Within r²SCAN, tetragonal intermetallic IrPd3Al4 (P4/mmm, no. 123) is found to have an E above hull of 33 meV/atom, a cohesive energy (E_coh) of 5.15 eV atom⁻¹, a density of states at the Fermi energy of 0.28 per eV per atom, a γ_bare of 5.28 mJ/(mol K²), a crystallographic density D_x of 9.18 g/cm3 and a formation energy per atom including spin-orbit coupling of -0.911 eV atom⁻¹. cubic intermetallic Ti2Co (Fd-3m, no. 227) was studied in r²SCAN, where its E above hull equals 65 meV/atom, its cohesive energy (E_coh) equals 4.91 eV atom⁻¹, its density of states at the Fermi energy equals 0.93 per eV per atom, its γ_bare equals 6.60 mJ/(mol K²) and its crystallographic density D_x equals 5.86 g/cm3. In the lab, it shows a Sommerfeld coefficient of 5.85 mJ/(mol K²) (by heat capacity, on a single crystal).